DFT results

HISS gives BaAuZn2Sn [I4mm] a lowest zone-center optical phonon frequency (negative if imaginary) of 52.88 cm⁻¹.
HSE06 gives Sc2InS [R3m] a lowest zone-center optical phonon frequency (negative if imaginary) of 87.16 cm⁻¹.
r2SCAN predicts that TeO2 [C2] (-1.5% biaxial strain in the (100) plane) has a lowest zone-center optical phonon frequency (negative if imaginary) of 108.3 cm⁻¹, an orientationally averaged electronic relative permittivity εr,∞ of 4.506 and a directionally averaged long-wavelength refractive index of 2.123. In experiments on unstrained TeO2 (P41212), the refractive index is 2.35. In experiments on unstrained TeO2 (alpha, tetragonal paratellurite, P41212), the electronic permittivity is 5.38 (single crystal, along c, 300 K, FT-IR reflectance).
PET-OMat-S (machine-learned potential) predicts that In4GaN2Sb3 [R3m] has a lowest zone-center optical phonon frequency (negative if imaginary) of 18.29 cm⁻¹.
EAM (force field) predicts that Ta2TiCo9 [P-3m1] (+3% biaxial strain in the (0001) plane, other dimensions held) has a lowest zone-center optical phonon frequency (negative if imaginary) of 84.48 cm⁻¹.
MACE-MPA-0 (machine-learned potential) predicts that Sc3Mn2Pd [P4/mmm] has a lowest zone-center optical phonon frequency (negative if imaginary) of 86.50 cm⁻¹.
HSE06 gives ZrIrLiAl [F-43m] a lowest zone-center optical phonon frequency (negative if imaginary) of 143.3 cm⁻¹.
PET-OMAD-S (machine-learned potential) predicts that CsCuS [P63/mmc] has a lowest zone-center optical phonon frequency (negative if imaginary) of 52.61 cm⁻¹.